Computed values

Formula; Symmetry; System; Theory; Remark; Result; experiment
GdH3; P-3c1; -; r2SCAN meta-GGA; -; mean atomic volume 10.0 Å^3/atom; volume 10.13 Å³/atom (diffraction)
Ca2Bi2Se5; P-3m1; Li on Ca's site; r2SCAN+rVV10 with HSE06 band edges; -; "acceptor level (0/-) above Ev 0.01 eV; acceptor level (0/-) below Ec 1.43 eV"; -
Cr2O9P2; Pnma; -; HSE06 hybrid DFT; -; calculated energy band gap 0.54 eV; -
Ag2PtLa; Cmcm; -; r2SCAN meta-GGA; metallic, and in good metals electrons carry most of the heat; "Pugh ratio (K/G) 4.03; compressional wave velocity 3.43 km/s; transverse sound velocity 1.48 km/s; vm 1.67 km/s; θD 178 K; κph,min 0.46 W/m·K"; -
Ti5Si4(001)/AgCd2GaS4(100) stack; -; -; r2SCAN+rVV10 with HSE06 band edges; this method failed a lab check: a barrier's change between two metals on one substrate; "electron injection barrier 0.31 eV; hole injection barrier 1.92 eV"; -
TiTaSi; P4/nmm; -; r2SCAN meta-GGA; -; ΔEf -0.61 eV atom⁻¹; -
GaRh2La; Pmmn; -; r2SCAN meta-GGA; -; "lanthanum 5d occupation number per atom 2.0; lanthanum 5d band centre (filled states only, Fermi level at zero) -2.34 eV; lanthanum 4f occupation number per atom 0.2; lanthanum 4f band centre (filled states only, Fermi level at zero) -1.68 eV; rhodium 4d occupation number per atom 8.4; rhodium 4d band centre (filled states only, Fermi level at zero) -2.24 eV"; -
perovskite FeErO3; -; -; r2SCAN+U; -; "average atomic basin volume of erbium from Bader analysis 12.2 Å³; average atomic basin volume of iron from Bader analysis 7.3 Å³; average atomic basin volume of oxygen from Bader analysis 11.9 Å³"; -